trigonal La₂O₃ (0001)/Ag₃AsS₄ (010); r2SCAN+rVV10 with HSE06 band edges; E_v(film) - E_v(substrate) -0.97 eV; E_c(film) - E_c(substrate) 2.71 eV
a-Hf₀.₉Si₀.₁O₂–Ge interface; dielectric-dependent PBE0 (remark: a learned potential made the glass; this method failed its lab check); calculated E_g (insulator) 6.479 eV
TiTaN [Pnma]; r2SCAN meta-GGA; C_abs/V of a small sphere in water (400–700 nm) 15 μm²/μm³; C_abs/V of a small sphere in water (700–1350 nm) 4.9 μm²/μm³
C18H28FeN14O2Se2 [P-1]; r2SCAN+rVV10; bulk modulus B_0 18 GPa
InGaAs₂ (100) [zincblende (110)]/AlInAs₂ (100) [zincblende (110)]; r2SCAN+rVV10 (remark: not checked against measurements); E_v(film) - E_v(substrate) 0.26 eV; E_c(film) - E_c(substrate) -0.64 eV
K₃AgMn₂Br₉ [#164]; r2SCAN+U+rVV10; per-atom electron population of the occupied K(3p) states 6.0; occupied K 3p band center relative to the Fermi level -13.25 eV; per-atom electron population of the occupied Ag(4d) states 9.7; occupied Ag 4d band center relative to the Fermi level -3.29 eV; per-atom electron population of the occupied Mn(3d) states 5.2; occupied Mn 3d band center relative to the Fermi level -3.99 eV
CsHgN3O6 [R3]; PBEsol+D3(BJ) (remark: doubtful); direction-averaged hole mass m_h (harmonic mean) 1.273 mₑ
ZnSn(BO₃)₂ [#148]; r2SCAN meta-GGA; atomic volume 10 A^3/atom
Bi6ZrO8(PO4)2 [C2]; r2SCAN meta-GGA (remark: signs depend on the cell's orientation); 43 component of the linear electro-optic tensor r 3.49 pm/V; 61 component of the linear electro-optic tensor r 2.48 pm/V; 32 component of the linear electro-optic tensor r 1.81 pm/V; 12 component of the linear electro-optic tensor r 1.14 pm/V; 22 component of the linear electro-optic tensor r 0.94 pm/V; 52 component of the linear electro-optic tensor r -0.37 pm/V
Ga₀.₈₇₅In₀.₁₂₅As–GaSb₀.₃₁₂₅P₀.₆₈₇₅ heterointerface on a (001) GaP₀.₅₆₂₅Sb₀.₄₃₇₅ substrate; HSE06+SOC; E_c(second layer) - E_c(first layer) 0.451 eV; E_v(first layer) - E_v(second layer) -0.164 eV; calculated band gap E_g of the first layer 0.996 eV; calculated band gap E_g of the second layer 1.283 eV
Al on SiGe(001); r2SCAN with HSE06 band edges; electron injection barrier 0.73 eV; hole injection barrier 0.31 eV
Mn₂SiO₄ olivine; r2SCAN+D4; atomic volume 11 A^3/atom [expt.: volume 11.61 Å³/atom (diffraction)]
K₂Y₄Cu₄S₉ [#12]; r2SCAN meta-GGA; formation energy per atom -1.7 eV per atom
HgCdTe₂ [#115]; HSE06, on the structure from r2SCAN+rVV10; electronic contribution to the relative permittivity at the HSE06 level 9.17
Na₃BaEu₂BiSb₂ [#38]; r2SCAN+rVV10 shifted to the HSE06 gap; calculated absorption onset relative to the band gap 0.00 eV; photon energy at which the direct absorption coefficient reaches 10 μm⁻¹ 1.96 eV; α at 589 nm (direct transitions only) 11 per μm; limiting efficiency of a 0.5-micrometre-thick solar cell based on the direct absorption spectrum 32.6 %
HfZr₃SiC₂ [#63]; HSE06 hybrid DFT; atomic volume 16 A^3/atom
VGe₂ [#180]; SCAN (remark: doubtful: it includes the strain energy of another functional's geometry); formation energy per atom -0.2 eV per atom
SrZnSb₂ [#139]; r2SCAN+rVV10; unscreened intraband plasma energy 3.71 eV; smallest principal value of unscreened ħω_p 0.66 eV; lowest plasmon energy 13.00 eV; α_s (opaque sample) 52 %; light transmittance τ_v of a 10 nm layer 51 %; hyperbolic bandwidth 1.25 eV
SnHgS₂ [#164]; TASK; effective mass of electrons 0.41 mₑ
ThSe3 [P21/m]; r2SCAN+rVV10; elastic constant C11 72.7 GPa; elastic constant C12 20.9 GPa; elastic constant C13 14.0 GPa; elastic constant C22 93.5 GPa; elastic constant C23 22.5 GPa; elastic constant C33 35.6 GPa
BaLaAlSe₄ [#11]; r2SCAN+rVV10 (remark: elastically unstable); calculated density 5.10 g/cc
In₂TeSe₄ [#87]; HSE06 hybrid DFT; calculated bandgap energy 2.0 eV
Ca₂Cu₃AgSn₄ [#115]; r2SCAN meta-GGA; dip position in the reflection spectrum 520 nm; reflectivity at the dip 36 %
AlInN₂ (010) [wurtzite (10-10)]/Nb₂O₅ (100); r2SCAN+rVV10; work of interfacial separation 1.37 J/m2; d_min (film–substrate) 2.08 angstrom; dipole potential step across the interface -1.26 eV
InGa₂As₃ [#25], neutral gallium-on-indium antisite defect, 24-atom cell, μ_i = μ_i(pure element); r2SCAN meta-GGA; formation enthalpy -0.2 eV
LuPt5 [Cmmm]; isotropic Eliashberg theory in r2SCAN; superconducting critical temperature T_c (isotropic Migdal–Eliashberg, r2SCAN) 0.7 K
PN₅S₃F₂ [#160]; r2SCAN+rVV10; net spin moment 0.0 Bohr magnetons per atom
Cu₃AsS₃Se [#8]; r2SCAN meta-GGA; cell parameter a 7.571 angstrom; cell parameter along the b axis 7.506 angstrom; c 6.504 angstrom; calculated density 4.846 g/cc; mean nearest-neighbor separation 2.283 angstrom; cell angle beta (conventional cell) 125.2 deg
Zr₂Ti₂Hg [#65]; r2SCAN meta-GGA; atomic volume 20 A^3/atom
MnO [Pca21]; HSE06 hybrid DFT; net spin moment 0.0 Bohr magnetons per atom
LiCrGeS₃ [#11]; r2SCAN+rVV10; net spin moment 0.0 Bohr magnetons per atom
RbLi₂BiBr₃Cl₃ [#1], +0.5% equibiaxial strain in (100); r2SCAN meta-GGA; atomic volume 33 A^3/atom